First-principles data

- Cr3Li3O8Si (R-3m): r²SCAN+U Θ_CW -280 K
- BaLa2Mg (P4mm): r2SCAN meta-GGA ΔE_f 0.0 eV/atom
- rock-salt AsSc, nonmagnetic calculation: r2SCAN meta-GGA ΔE_f -1.6 eV/atom; vs experiment: AsSc (NaCl type, Fm-3m): formation enthalpy -272.7 kJ/mol (298 K)
- ordered Mg0.2Cd0.8S (I-4), v_S, Wyckoff 2c, x = 0, y = 0.5, z = 0.25: HSE06 hybrid DFT (2+/0) defect level above the top of the valence band 1.48 eV, (2+/0) defect level below the bottom of the conduction band 1.11 eV
- Rb2KIrO6 (Fm-3m): DFT-LDA (remark: doubtful) directionally averaged hole effective mass (harmonic mean) 3.517 m0
- Ba4S2Sb (Cmcm): r²SCAN+rVV10 total spin magnetic moment with spin-orbit coupling 0.98 μB per formula unit
- Cu2O7Pb2 (Fd-3m): r²SCAN+U elastic shear modulus 75 GPa, elastic modulus 196 GPa
- CaLaS2 (P4/mmm): SevenNet-l3i5 (machine-learned potential) elastic constant C44 16.40 GPa, isotropic Poisson ratio (VRH) 0.314, aggregate compressional wave velocity V_P 5.010 km/s, polycrystalline transverse sound velocity 2.611 km/s, Debye temperature from elastic wave velocities 298.9 K
- N2SSbZr4 (P-6m2): SevenNet-0 (machine-learned potential) bulk modulus K 142 GPa
- Ba2LaNbO6 (C2/m), electrons: HSE06 + SOC 300 K Seebeck coefficient when doped to 1e+18 carriers per cubic centimeter -546 uV/K, 300 K Seebeck coefficient when doped to 1e+19 carriers per cubic centimeter -351 uV/K, 300 K Seebeck coefficient when doped to 1e+20 carriers per cubic centimeter -181 uV/K, 300 K Seebeck coefficient when doped to 1e+21 carriers per cubic centimeter -74 uV/K
- La4Pd4SnZn3 (Pm): DFT (PBEsol) ΔE_f -0.7 eV/atom
- ordered Sc0.75Al0.25N (Pm-3m), ε_biax = +4.5% in the (001) plane: HSE06 hybrid DFT theoretical minimum direct energy gap 1.404 eV, E(ε) − E(0) 52.82 meV per atom, mean biaxial stress (tension positive) 15.83 GPa
- Cd4Ga5KS12 (P1): the study of doping limits (r²SCAN+rVV10, against HSE06's band edges) n-type Fermi-level limit below E_C 0.52 eV, Fermi-level limit for hole doping, measured upward from the top of the valence band 1.51 eV
- O11SrTa4(21-30) (P6322): r2SCAN meta-GGA E_surf 1.2 J m-2
- BiCrO8P2 (P-3m1): r²SCAN+U P 3p orbital occupancy per atom 1.0, occupied P 3p band centre relative to the VBM -5.51 eV, O 2p orbital occupancy per atom 5.0, occupied O 2p band centre relative to the VBM -3.26 eV
- MoO6Sr2Ti (C2/m): r²SCAN+U cell volume per atom 12 Å^3/atom
- AlBAs2 (R3m): r2SCAN meta-GGA lowest ω_opt(Γ) (< 0 if imaginary) 96.64 1/cm
- FeSbSe (P21/c), antimony 3d core state, reference: antimony, in space group 166: r2SCAN meta-GGA binding energy with respect to the top of the valence band 527.57 eV, shift in binding energy -0.63 eV, initial-state BE shift -0.83 eV, core-hole screening contribution to the binding energy shift 0.20 eV
- LuO4Ta (P2/c): HSE06 hybrid DFT cell volume per atom 12 Å^3/atom; vs experiment: volume 11.92 Å³/atom (diffraction)
- monolayer InSe on NbSe2: r²SCAN+rVV10 rigid work of separation 0.249 J m-2, vertical separation d_z at the interface 3.38 Å, WF of the contact 5.801 eV, vacuum level (VL) shift due to the added sheet -0.207 eV
- Al4Nb2O24SnTa2Ti3 (Pm): Meep, on r²SCAN with the gap of HSE06 WGP extinction ratio at 193 nm 43.2 dB, wire-grid polarizer transmittance at 193 nm 27 %
- CaAuP (P-6m2): DFT (PBEsol) cell volume per atom 20 Å^3/atom; vs experiment: CaAuP (P63/mmc): volume 20.47 Å³/atom (diffraction)
- beta-C2O4Rb2: r²SCAN+rVV10 ΔE_f -1.7 eV/atom
- Ag2GeHgSe3Te(001) (Cm): r2SCAN meta-GGA E_surf 0.2 J m-2
- As3Ba3In2P (C2), at p = 1 GPa: PBEsol+D3(BJ) theoretical minimum direct energy gap 0.781 eV
- CuPd6Sn (P4/mmm): r2SCAN meta-GGA interband contribution to ε_2 at 0.5 eV 92, interband contribution to ε_2 at 0.75 eV 51, interband contribution to ε_2 at 1 eV 30, interband contribution to ε_2 at 1.25 eV 24, interband contribution to ε_2 at 1.5 eV 22, interband contribution to ε_2 at 2 eV 21
- Na-ordered P2-Co2NaO4: r²SCAN+U elastic shear modulus 50.9 GPa, elastic modulus 130 GPa, Poisson's ratio σ 0.28, ρ_calc 4.52 g/cc, bulk modulus 87.5 GPa, universal anisotropy index A^U 5.0
- C14H14O2S2 (P-1): r²SCAN+rVV10 C44 7.8 GPa, C55 11.1 GPa, C66 7.0 GPa, C14 4.6 GPa, C15 3.1 GPa, C16 4.0 GPa
- Ca4Pd2Au5 (P2/m): r2SCAN meta-GGA electronic density of states N(E_F) with SO coupling 0.29 per eV per atom
- As5Fe12 (R32): r2SCAN meta-GGA ρλ product along the least favorable axis 58.2 ×10⁻¹⁶ Ω m², transport spin polarisation 41 %
- NaPt2Se3 (R-3m): DFT (PBEsol) elastic constant C13 20.48 GPa, elastic constant C33 34.26 GPa, elastic constant C44 6.16 GPa, isotropic Poisson ratio (VRH) 0.324, aggregate compressional wave velocity V_P 2.600 km/s, polycrystalline transverse sound velocity 1.327 km/s
- Al4IrNi2Rh (P4/mmm), Cu_Ni, on 1 of 8 sublattice sites: HSE06 hybrid DFT density of states N(E) averaged over approximately E_F ± 0.4 eV 0.267 states/eV per atom